Computed values

Task: estimate the r2SCAN+rVV10 result for La3ZrSb5 (P63/mcm).
Answer: electrons per atom (filled shells, La 5d) 2.1, electrons per atom (filled shells, La 4f) 0.2, band centre from the Fermi level (filled shells, La 4f) -1.40 eV, electrons per atom (filled shells, Zr 4d) 3.1, band centre from the Fermi level (filled shells, Zr 4d) -2.22 eV and electrons per atom (filled shells, Sb 5s) 1.6

Task: estimate the DFT-r2SCAN result for La2Co3Sn (R-3m).
Answer: wavelength (dip in reflectance) 670 nm and reflectance (dip in reflectance) 50 %

Q: What does DFT-r2SCAN give for V3GaN (Cmcm)?
A: The vibrational free energy (50 K) is 55 meV/atom, the vibrational free energy (100 K) is 54 meV/atom, the vibrational free energy (200 K) is 44 meV/atom, the vibrational free energy (298 K) is 25 meV/atom, the vibrational free energy (600 K) is -71 meV/atom and the vibrational free energy (1000 K) is -255 meV/atom.

Q: What does DFT-r2SCAN give for Sr2(CN2)F2 (01-13) (P-3m1)?
A: The surface energy is 0.6 J/m2.

Q: What does r2SCAN+rVV10 give for Pt(111) on Si-ended Ti3SiC2(0001) (312 MAX structure) (remark: this method failed its lab check)?
A: The work of separation is 4.90 J/m² and the contact angle is 0 degrees.

Task: estimate the r2SCAN+rVV10 result for CdGa2SnP4 (I-4).
Answer: calculated band gap 1.1 eV

Task: estimate the r2SCAN+rVV10 result for orthorhombic FeSe2 (101) on a cubic ZnGa2O4 (100) substrate.
Answer: shortest distance across 1.94 Å and interface dipole -0.48 eV

Q: What does DFT (LDA) give for hydrogen iodide (Fm-3m) (at 1.5 GPa)?
A: The volume is 17 Å³/atom.
In experiments on HI (C2/c) at ambient pressure, the volume is 28.91 Å³/atom (diffraction).

Task: estimate the DFT-r2SCAN result for Co5NiPt6 (Immm).
Answer: electrons per atom (filled shells, Co 3d) 7.6, band centre from the Fermi level (filled shells, Co 3d) -2.79 eV, electrons per atom (filled shells, Ni 3d) 8.7, band centre from the Fermi level (filled shells, Ni 3d) -2.15 eV, electrons per atom (filled shells, Pt 5d) 9.0 and band centre from the Fermi level (filled shells, Pt 5d) -3.79 eV

Task: estimate the DFT-r2SCAN result for LiBe2AlS4 (Pna21).
Answer: lattice thermal conductivity in its best direction at 300 K by the Boltzmann equation in r2SCAN 28.93 W/(m K)

Q: What does DFT-r2SCAN give for Y4Pd5Pt (C2/m)?
A: The resistivity times mean free path along worst axis is 25.1 ×10⁻¹⁶ Ω m².

Task: estimate the DFT-r2SCAN result for CsMg4PAs2 (P4/mmm).
Answer: lowest optical phonon at the zone centre (negative if imaginary) 41.71 cm⁻¹, mean electronic relative permittivity 6.222 and long-wavelength refractive index (mean over directions) 2.494

Q: What does DFT-r2SCAN give for Ca2PtO4 (Pbam) (at 600 K)?
A: The median speed (heat carriers along the best direction) is 2.9 km/s and the median lifetime (heat carriers along the best direction) is 3.9 ps.

Task: estimate the DFT-PBEsol result for the (100) surface of Pt2Au3Ag2 (C2/m) (9.5 Å film).
Answer: density of states within about 0.2 eV of the Fermi level 0.526 states/eV per atom

Q: What does DFT-HSE06 give for Cs2UI4F2 (C2/m)?
A: The calculated band gap is 3.4 eV.

Q: What does DFT-r2SCAN give for ordered AlP0.4As0.6 (C2)?
A: The static dielectric constant is 10.

Task: estimate the r2SCAN+rVV10 result for PbO-Al2O3-Bi2O3-TeO2 glass (30.4 mol% PbO, 9.9 mol% Al2O3 and 7 mol% Bi2O3, balance TeO2) (remark: a learned potential made the glass).
Answer: electronic dielectric constant 4.32 and static dielectric constant 18.5

Task: estimate the DFT-r2SCAN result for Mg2MnAl3S8 (R-3m).
Answer: highest phonon frequency 445 cm-1, mean phonon frequency 252 cm-1, Debye temperature of the mean phonon frequency 484 K, widest phonon gap 0 cm-1, zero point energy 46.9 meV/atom and isochoric specific heat at 298 K 0.692 J/(g K)

Task: estimate the DFT-r2SCAN result for ZrTiV4Ge4 (P4/m).
Answer: formation energy -0.4 eV/atom

Task: estimate the r2SCAN+rVV10 result for K6HBr5 (C2/m).
Answer: electrons per atom (filled shells, K 3p) 6.0, band centre from the valence band top (filled shells, K 3p) -12.81 eV, electrons per atom (filled shells, H 1s) 1.6, band centre from the valence band top (filled shells, H 1s) -0.03 eV, electrons per atom (filled shells, Br 4p) 5.8 and band centre from the valence band top (filled shells, Br 4p) -1.89 eV

Q: What does DFT-r2SCAN give for palladium aluminate (P2/m)?
A: The volume is 10 Å³/atom.

Task: estimate the r2SCAN+rVV10 result for Ag2CdSiTe3S (Cm).
Answer: density 5.64 g/cm³, energy above competing phases 63 meV/atom and cohesive energy 3.14 eV/atom

Q: What does DFT-r2SCAN give for Ru3Se8 (R-3)?
A: The shear modulus is 64.6 GPa, the Young's modulus is 155 GPa, the Poisson ratio is 0.20, the density is 7.13 g/cm³, the hydrostatic bulk modulus is 86.7 GPa and the universal anisotropy index is 0.59.

Q: What does r2SCAN+rVV10 give for KInSe2 (211) (I4/mcm)?
A: The surface energy is 0.5 J/m2.

Q: What does DFT-PBEsol give for In4PNSb2 (R3m) (remark: without LO-TO splitting)?
A: The highest zone-center phonon frequency is 506 cm-1.

Task: estimate the DFT-r2SCAN result for Ag3AsS4 (I-42m).
Answer: electron Frohlich coupling 0.288, electron polaron binding 7.7 meV, electron polaron mass 0.17 m_e and mean longitudinal polar phonon 27 meV

Task: estimate the DFT-r2SCAN result for LaNiMn2N3 (Immm).
Answer: largest atomic moment 3.11 μB, magnetisation 0.00 T, size of the spin polarisation at Fermi level 0.00 % and lead of parallel spins over the best other order -131 meV per magnetic atom

Q: What does DFT-PBEsol give for Co5Al (Cmmm)?
A: The electron phonon coupling lambda (carriers by spin, minority) is 0.99 and the transport electron phonon coupling (carriers by spin, minority) is 1.08.

Task: estimate the DFT-HSE06 result for BaMgZn2Ge2 (P-3m1).
Answer: calculated band gap 0.0 eV

Q: What does DFT-HSE06 give for an Y substitutional on Si in zincblende carborundum?
A: The transition level above valence band (+1/0) is 0.47 eV, the transition level below conduction band (+1/0) is 1.76 eV, the transition level above valence band (0/-1) is 0.96 eV and the transition level below conduction band (0/-1) is 1.27 eV.

Task: estimate the r2SCAN + spin-orbit coupling result for p-type carriers in SrRh2(P2O7)2 (P-1).
Answer: Seebeck coefficient at 600 K (doping 1e+18 per cm³) 744 μV/K, Seebeck coefficient at 600 K (doping 1e+19 per cm³) 546 μV/K, Seebeck coefficient at 600 K (doping 1e+20 per cm³) 348 μV/K and Seebeck coefficient at 600 K (doping 1e+21 per cm³) 151 μV/K

Q: What does r2SCAN+rVV10 give for CuC10N2H6Br6 (P-1)?
A: The quadrupole coupling size (N) is 2.53 MHz and the highest NQR line (N) is 2.04 MHz.